{"compound": "Sr3CaHfO6", "space_group": "R-3c", "method": "DFT-r2SCAN", "magnetic moment [μB per atom]": 0.0}
{"compound": "HfNBr", "space_group": "Pmmn", "method": "r2SCAN+D4", "mean atomic volume [Å3/atom]": 21, "experiment": "volume 21.12 Å³/atom (diffraction)"}
{"compound": "EuHBr", "space_group": "P4/nmm", "method": "DFT-r2SCAN", "mean atomic volume [Å3/atom]": 21}
{"compound": "MgGaAlSe4", "space_group": "I-4", "method": "r2SCAN+rVV10", "magnetic moment [μB per atom]": 0.0}
{"compound": "Rb5Sc3Mo2S10", "space_group": "C2/m", "method": "r2SCAN+rVV10", "largest site-resolved magnetic moment [μB]": 1.97, "volume magnetization μ0M [T]": 0.00, "energy change from FM to the most stable non-FM ordering [meV per magnetic atom]": -26}
{"compound": "Ti2MoGe", "space_group": "Fm-3m", "method": "DFT-r2SCAN", "magnetic moment [μB per atom]": 0.0}
{"compound": "In3PAs2", "space_group": "I-4m2", "method": "DFT (LDA)", "softest optical mode frequency at q = 0 (negative if unstable) [cm-1]": 49.48}
{"compound": "CsCl-type RuSi", "space_group": "Pm-3m", "method": "PET-OMAD-S (machine-learned potential)", "longitudinal wave velocity of the polycrystalline aggregate [km/s]": 6.784, "vt (polycrystal) [km/s]": 3.610, "θD^el [K]": 520.2}
{"compound": "Li2(NO2)(NO3)", "space_group": "C2", "method": "the Bethe-Salpeter equation (on r2SCAN's bands)", "lowest singlet exciton binding energy from the Bethe–Salpeter equation [eV]": 3.863, "energy offset ΔE of the lowest optically bright exciton from the lowest singlet state [meV]": 2276, "total oscillator strength density of the lowest-lying bright exciton [per nm³]": 0.12, "oscillator strength of the first bright exciton along its strongest polarization direction [per nm³]": 0.4, "ΔEST [meV]": 1124.0}
{"compound": "beta-SnF2", "method": "optB86b-vdW", "mean atomic volume [Å3/atom]": 17, "experiment": "volume 18.11 Å³/atom (diffraction)"}
{"compound": "anatase TiO2", "space_group": "I41/amd", "method": "r2SCAN+U", "magnetic moment [μB per atom]": 0.0}
{"compound": "ThNF", "space_group": "P4/nmm", "method": "r2SCAN+rVV10", "mean atomic volume [Å3/atom]": 16}
{"compound": "Ca2NH", "space_group": "Fd-3m", "method": "DFT-r2SCAN", "formation energy per atom [eV per atom]": -0.9}
{"compound": "TlHgO2Cl", "space_group": "C2/m", "method": "DFT-HSE06", "calculated minimum direct band gap [eV]": 1.45, "crystallographic density Dx [g/cc]": 8.48, "energy above the convex hull of competing phases [meV per atom]": 54}
{"compound": "MoRu2Al", "space_group": "Fm-3m", "method": "DFT-r2SCAN", "formation energy per atom [eV per atom]": -0.4}
{"compound": "Cu2WS2Se2", "space_group": "Cmm2", "method": "PBE+D3(BJ)", "hole effective mass mh* harmonically averaged over directions [m0]": 0.748, "shear modulus (VRH average) [GPa]": 19.41, "E_Hill [GPa]": 47.78, "Poisson's ratio (Hill)": 0.231}
{"compound": "Zr2Br5Cl3", "space_group": "P1", "system": "+1.2% biaxial strain in the (010) plane", "method": "PBE0@PBE", "calculated minimum vertical band gap [eV]": 5.049}
{"compound": "Cs2HfCl6", "space_group": "P-3m1", "method": "DFT-r2SCAN", "mean atomic volume [Å3/atom]": 31}
{"compound": "TaNb3P4", "space_group": "C2", "method": "PET-MAD-S 1.6+D3(BJ) (machine-learned potential)", "formation energy per atom [eV per atom]": -1.1}
{"compound": "barium monoferrite (BaFe2S4)", "method": "r2SCAN+rVV10", "largest site-resolved magnetic moment [μB]": 3.12, "volume magnetization μ0M [T]": 0.00, "energy change from FM to the most stable non-FM ordering [meV per magnetic atom]": -579}
{"compound": "In3GaAs4", "space_group": "Amm2", "method": "MACE-MPA-0+D3(BJ) (machine-learned potential)", "shear modulus (VRH average) [GPa]": 21.68, "E_Hill [GPa]": 57.86, "Poisson's ratio (Hill)": 0.334, "estimated Vickers hardness (empirical correlation) [GPa]": 3.274, "longitudinal wave velocity of the polycrystalline aggregate [km/s]": 4.007, "vt (polycrystal) [km/s]": 1.999}
{"compound": "ZnCdTe2", "space_group": "P-4m2", "method": "DFT-PBEsol", "mean atomic volume [Å3/atom]": 31}
{"compound": "Li2Ba2LaN3", "space_group": "P3m1", "method": "DFT-r2SCAN", "isolated-layer ionization energy IE (work function if metallic) [eV]": 1.95, "work function difference ΔΦ between the two faces of a free-standing layer [eV]": 0.16, "calculated bulk-to-monolayer band-gap widening [eV]": 0.00, "areal magnetization of an isolated monolayer [μB per nm²]": 0, "energy per unit area required to peel a layer from the bulk [meV Å⁻²]": 13.1}
{"compound": "Cr3Hf4S8", "space_group": "C2/m", "method": "DFT-r2SCAN", "mean atomic volume [Å3/atom]": 18}